crystal	symmetry	case	functional	remark	result	experiment
brucite MgH₂O₂	No. 164	shear strain of +2.4% between the [112̄0] and [11̄00] directions	PET-MAD-S 1.6+D3(BJ) (machine-learned potential)	-	strain energy Es 0.862 meV atom⁻¹; τ 1.506 GPa	-
yellow-phase rubidium tin iodide	No. 62	-	r²SCAN+rVV10	-	mass fraction released as I in the first step 32.5 %	-
TiIrO₄	No. 113	-	vdW-DF-cx	-	average DOS within approximately ±0.4 eV of the Fermi level 0.368 states/eV per atom	-
V12O29(O2)	Pm	-	r²SCAN+U	-	mass per unit volume 3.30 g cm⁻³; energy relative to competing phases 34 meV atom⁻¹	-
Tl₃AsS₃	No. 160	-	G0W0 with spin-orbit coupling	-	theoretical bandgap energy 1.75 eV	-
KErTe₂	No. 166	-	DFT-HSE06	4f levels left out	theoretical bandgap energy 1.97 eV	-
CaAuAsO4	Cmcm	-	DFT-r2SCAN	-	E_f -1.66 eV atom⁻¹	-
Rh2IrZnAl2	P-3m1	-	DFT-PBEsol	-	ρ(300 K) for 8 nm × 8 nm wire 18.3 uOhm cm	-
Lu₂Ni	No. 140	-	DFT-r2SCAN	-	theoretical bandgap energy 0.00 eV	-
La3GeN	P4/mmm	-	DFT-r2SCAN	-	maximum magnetic moment on an individual atom 0.27 μ_B; μ_0M_s 0.16 T; abs(P(EF)) 36 %; magnetic energy difference ΔE = E_other − EFM (lowest-energy other order) 30.3 meV per magnetic atom	-
β-zirconium diiodide	-	-	r²SCAN, averaged at 300 K	-	mean hole effective mass mh* 0.85 m_e	-
TiNbVTaO8	Pm	-	DFT-r2SCAN	-	average DOS within approximately ±0.4 eV of the Fermi level 0.262 states/eV per atom; near-EF spin polarization 71.52 %; highest spin moment of any atom 2.101 μ_B	-
BaSrZnWO₆	No. 82	-	DFT-HSE06	-	theoretical minimum direct energy gap 4.68 eV; theoretical E_gap with SO coupling 4.56 eV; mass per unit volume 7.29 g cm⁻³; energy relative to competing phases 15 meV atom⁻¹	BaSrZnWO6 (Fm-3m): band gap = 3.5 eV (powder, 295 K, diffuse reflectance)
body-centered cubic niobium metal	-	-	DFT-PBE	-	average DOS within approximately ±0.2 eV of the Fermi level 1.573 states/eV per atom; mean Fermi velocity ⟨vF⟩ 5.429 10⁵ m/s; orientationally averaged unscreened plasma frequency 8.993 eV; direction-averaged resistivity scaling figure of merit (ρ0λ) 3.995 10⁻¹⁶ Ω m²	plasma energy = 7.91 eV (from infrared Drude fit, optical), product of resistivity and mean free path = 3.7 10⁻¹⁶ Ω m² (the empirical constant of Goodman and Kuhn)
Ga₂Al₂SnO₈	No. 12	P atom occupying an O lattice site (next to 2 Al and 1 Sn), 4.17% P-doped	DFT-PBE	-	highest spin moment of any atom 0.352 μ_B	-
HgAl₂Se₄	No. 227	-	DFT-PBE	-	minimum optical phonon frequency ω_min at the Γ point (imaginary modes negative) 49.83 cm-1	-
Hg₂MoSe₂	No. 164	-	HSEsol	-	V/N 21.7 Å³/atom	-
CaYbNi2H4	P4/mmm	-	DFT-r2SCAN	the magnetic order is undecided	maximum magnetic moment on an individual atom 0.11 μ_B; μ_0M_s 0.00 T; abs(P(EF)) 0.0 %; magnetic energy difference ΔE = E_other − EFM (lowest-energy other order) 0.0 meV per magnetic atom	-
Ge2PbC3	P3m1	sheet, 1 layer	rev-vdW-DF2	-	cleavage energy Ecl 0.44 J/m^2	-
CsSbO(OH)₄	No. 23	-	DFT-HSE06	-	ε_inf 2.81; frequency of the lowest-lying optic mode at the zone centre 60 cm-1; highest zone-centre vibrational frequency including the LO shift 3608 cm-1	-
GaO(OH)	Cm	-	DFT-r2SCAN	-	mass per unit volume 5.16 g cm⁻³; energy relative to competing phases 14 meV atom⁻¹; cohesive energy 4.42 eV atom⁻¹	GaO(OH) (orthorhombic, Pnma): density = 5.23 g/cm³ (298 K)
ScInGaN₃	No. 156	-	GW (G0W0 from PBE)	-	theoretical smallest valence-to-conduction band gap at the same k-point 2.543 eV	-
TiNiSi-type LaPtSn	-	(100) surface	r²SCAN+rVV10	-	E_surf 1.28 J/m^2	-
LuBi2O4Br	P4/mmm	-	DFT-PBEsol	-	mass per unit volume 9.150 g cm⁻³; nearest-neighbor distance averaged over all atoms 2.389 Å; unit cell dimension a 3.839 Å; unit-cell parameter c 9.073 Å; mean Br-site bond distance (CN = 20) 3.626 Å	a = 3.841, c = 9.12 Å (diffraction)
beryllium telluride	No. 216	at 1.5 GPa	DFT-PBEsol	-	isotropic average of the lattice thermal conductivity tensor at 300 K 93.34 W/(m·K); isotopically pure lattice thermal conductivity κ_pure at 300 K, averaged over x, y and z 186.8 W/(m·K)	-
Ag₃Al₄	No. 139	Au atom occupying an Ag lattice site (next to 12 Ag), 6.67% Au-doped	DFT-r2SCAN	-	unit cell dimension a 2.856 Å; unit-cell parameter c 28.21 Å; mean dopant-site bond length (CN = 12) 2.918 Å; relative change in volume per atom 0.078 %	-
Li2CaSi3	P6/mmm	-	DFT-PBEsol	-	net magnetic moment μ 0.00 μB/atom	-
Ni₂Th₂CmN₅	No. 71	-	DFT-r2SCAN	-	mass per unit volume 11.13 g cm⁻³; cohesive energy 6.06 eV atom⁻¹; N(EF) 0.265 per eV per atom	-
LaScSe₃	No. 62	-	DFT-PBE	-	net magnetic moment μ 0.00 μB/atom	-
Heusler LaCu₂In	-	-	r²SCAN+rVV10	-	E_f -0.29 eV atom⁻¹	-
TiVO₄	No. 65	(010) surface, 13.0 Å slab	DFT-PBEsol	-	E_surf 0.40 J/m^2	-
Ag₂FeO₄	No. 227	-	r²SCAN+rVV10	-	V/N 12.3 Å³/atom	-